Calculated properties

crystal  symmetry  system  expt.  functional  remark  result
YCuBi2  P4/nmm  -  -  r2SCAN+D3(BJ)  -  calculated band gap 0.00 eV
Ba₂SnAs₂  P2₁/c  -  -  r2SCAN+rVV10  -  formation energy -1.10 eV per atom
LiCuO  I4/mmm  Mn-on-Li substitution, in the growth that favours it most  -  r2SCAN with HSE06 band edges  -  formation energy with Fermi level at valence band top (charge +1) 2.00 eV; formation energy with Fermi level at valence band top (charge 0) 3.73 eV; formation energy with Fermi level at valence band top (charge -1) 6.44 eV
Ag₆W₃O₈(TeO₃)₄  C2/c  Nb-on-W substitution, site 8f at 0.16 0.31 0.34  -  r2SCAN with HSE06 band edges  further charges may be stable  unpaired electrons (charge 0) 1; unpaired electrons (charge -1) 0.00
I4/mcm Cr5B3(001) on P4/nmm Bi2OS2(001)  -  -  -  r2SCAN+rVV10  -  shortest distance across 2.34 Å
chalcopyrite BeSnAs₂  -  free holes  -  r2SCAN + SOC  The undoped crystal's own electrons and holes change the coefficient by 10 μV/K or more up to 10¹⁸ per cm³ at 900 K, and the second set's often at heavier doping and lower temperature too. Those values hang on the gap, and on giving electrons and holes the same relaxation time. r2SCAN usually makes a gap too narrow. HSE06 gives these bands a gap of 1.22 eV  Seebeck coefficient at 600 K (doping 1e+18 per cm³) 533 μV/K; Seebeck coefficient at 600 K (doping 1e+19 per cm³) 340 μV/K; Seebeck coefficient at 600 K (doping 1e+20 per cm³) 172 μV/K; Seebeck coefficient at 600 K (doping 1e+21 per cm³) 70 μV/K
Ca₈Ir₂Sn  C2  -  -  r²SCAN  -  elastic constant (C11) 67.8 GPa; elastic constant (C12) 13.7 GPa; elastic constant (C13) 22.1 GPa; elastic constant (C22) 59.4 GPa; elastic constant (C23) 20.0 GPa; elastic constant (C33) 49.2 GPa
CaZn₂F₆  Pbcn  -  -  r2SCAN+rVV10  -  bulk modulus 93 GPa
Mo₂P₃  P-6m2  -  -  r²SCAN  -  elastic constant (C11) 266 GPa; elastic constant (C12) 88.8 GPa; elastic constant (C13) 130 GPa; elastic constant (C33) 471 GPa; elastic constant (C44) 112 GPa
ZnMo2O7  P21  electrons  -  r2SCAN + SOC  The electrons are so heavy that they may hop rather than move in bands, which the calculation assumes  Seebeck coefficient at 600 K (doping 1e+18 per cm³) -828 μV/K; Seebeck coefficient at 600 K (doping 1e+19 per cm³) -630 μV/K; Seebeck coefficient at 600 K (doping 1e+20 per cm³) -432 μV/K; Seebeck coefficient at 600 K (doping 1e+21 per cm³) -237 μV/K
CaInN  P4/nmm  neutral N vacancy, 24-atom cell, from the pure elements  -  mBEEF  doubtful: it includes the strain energy of another functional's geometry  formation energy 0.50 eV
Cs₂RbFe₂GaO₆  P2₁  -  -  r²SCAN  -  magnetic moment 0.00 μB per atom
Tb₄Rh₇Sb₆  Im-3m  (211)-oriented surface  -  r²SCAN  -  work function 3.78 eV
In(NO₃)₃  Cc  O vacancy  -  HSE  further charges may be stable  transition level above valence band (+1/0) 0.90 eV; transition level below conduction band (+1/0) 4.40 eV
BiScS2  P1  -  -  r2SCAN+rVV10  -  nearest neighbours (Sc–S) 2.51 Å; nearest neighbours (Bi–S) 2.66 Å
FeS  P6₃/mmc  -  FeS (hexagonal troilite, P-62c): band gap = 0.04 eV  HSE  doubtful  calculated band gap 1.06 eV